Computed values

As measured, AgSb2F12 (P-1) has a = 5.224, b = 5.467, c = 8.779 Å (single crystal, single-crystal X-ray diffraction, on the paper's own axes). At the r2SCAN+D3(BJ) level, AgSb2F12 (silver(II) hexafluoroantimonate) (P-1) shows a length of lattice vector b of 5.430 Å, a lattice parameter c of 8.603 Å, a crystal density of 4.562 g/cm³ and a mean distance to the closest neighbouring atom of 1.912 Å.